Simulation summary

PbBeF4 (lead beryllium fluoride) (#141) | r2SCAN | mean atomic volume: 14.4 Å³ per atom; vs expt.: PbBeF4 (Pnma): volume = 12.91 Å³/atom (diffraction)
HgBeSe2 (mercury beryllium selenide) (#122), Li_{Be} center, in the growth that favours it most | r²SCAN with HSE06 band edges (remark: further charges may be stable) | defect formation energy of the +3 charge state for EF at the valence band edge: 1.94 eV | defect formation energy of the +2 charge state for EF at the valence band edge: 1.31 eV | defect formation energy of the +1 charge state for EF at the valence band edge: 0.95 eV | defect formation energy of the -1 charge state for EF at the valence band edge: 1.11 eV
PtIn8O8 (platinum indium oxide) (#225), at 300 K | r2SCAN | lattice component of thermal conductivity (κl): 12 W/mK | κ_lat without phonon-isotope scattering: 12 W/mK | lattice thermal conductivity at a crystallite size of 100 nm: 5.3 W/mK | phonon thermal diffusivity Dph: 5.4 mm²/s | ρc_v: 2.20 MJ/(m³ K) | Cv-weighted anharmonic phonon linewidth as % of frequency: 1.8
Sc2MgAu2Zn2Al (P-4m2) | r2SCAN | Sc 3d projected DOS at the Fermi level (states/eV per Sc atom): 0.49 | Au 5d projected DOS at the Fermi level (states/eV per Au atom): 0.056 | Zn 3d projected DOS at the Fermi level (states/eV per Zn atom): 0.006 | Al 3p projected DOS at the Fermi level (states/eV per Al atom): 0.21